When Tm2Fe3Si5 (Sc2Fe3Si5 type, P4/mnc, Z = 4) is measured, the unit cell volume is 580.7 Å³, or 14.52 Å³ per atom.
Researchers measured SrHgO2 (P3221, Z = 3, diffraction) and found that its unit cell volume is 241.6 Å³, or 20.14 Å³ per atom.
When NiTi2 (Fd-3m, Z = 32) is measured, the unit cell volume is 1434 Å³, or 14.94 Å³ per atom.
Researchers measured CoTiO3 (R-3, hexagonal axes, 30 atoms per cell, single crystal, 100 K, single-crystal X-ray diffraction) and found that its unit cell volume is 308 Å³, or 10.27 Å³ per atom.
When GdRh (CsCl type, Pm-3m, Z = 1) is measured, the unit cell volume is 40.78 Å³, or 20.39 Å³ per atom.
When MnCl2 (scacchite, rhombohedral, R-3m, hexagonal axes, 9 atoms per cell) is measured, the unit cell volume is 209.8 Å³, or 23.31 Å³ per atom.
When RuSi (CsCl type, Pm-3m, 2 atoms per cell) is measured, the unit cell volume is 24.62 Å³, or 12.31 Å³ per atom.
Researchers measured Na2CaSiO4 (isometric, P213, 32 atoms per cell) and found that its unit cell volume is 423.2 Å³, or 13.23 Å³ per atom.